formula & space group & case & measured & method & calculated band-gap energy [eV] \\
\hline
Tl3GeTe3 & P-1, No. 2 & - & - & DFT-HSE06 & 1.0 \\
ThH2S & Pmmn, No. 59 & - & - & DFT-r2SCAN & 2.3 \\
FeVAs2O8F2 & P-1 & - & - & PBEsol+DMFT & 0.0 \\
BaAg2AlSe4 & I222 & - & - & r2SCAN+rVV10 & 0.0 \\
BaTh2P2Se2 & I-4, No. 82 & - & - & HSE06 with spin-orbit coupling & 1.3 \\
Cu11O3 & I-4m2, No. 119 & - & - & DFT-r2SCAN & 0.0 \\
Y3Ag2Al & P-3m1, No. 164 & - & - & TM & 0.0 \\
Y4FeRuNi2 & I4/mmm, No. 139 & - & - & rSCAN & 0.0 \\
CsCaYCl6 & P312, No. 149 & - & - & DFT-HSE06 & 6.9 \\
CaCu2SiS4 & I-42m & - & - & QSGW & 3.6 \\
ordered Ba0.5Sr0.5AuP & Imm2, No. 44 & - & - & M06-HF & 3.2 \\
α-ZnMoO4 & - & - & optical gap 3.96 eV (roughly, as the cut-off of a 2 mm thickness, at an unstated temperature, by optical transmission, on a single crystal) & DFT-HSE06 & 5.1 \\
ordered Mg0.2Cd0.8Se & I-4, No. 82 & - & - & DFT-HSE06 & 1.9 \\
Hf3Rh6Zn2Ga & Immm & at 5 GPa & - & DFT-PBEsol & 0.0 \\
Nb6VIn & Pm-3, No. 200 & - & - & DFT-r2SCAN & 0.0 \\
GeO2 & Pmn21, No. 31 & - & GeO2 (rutile, P42/mnm): optical gap 5.35 eV (direct-allowed transition) & DFT-HSE06 & 4.1 \\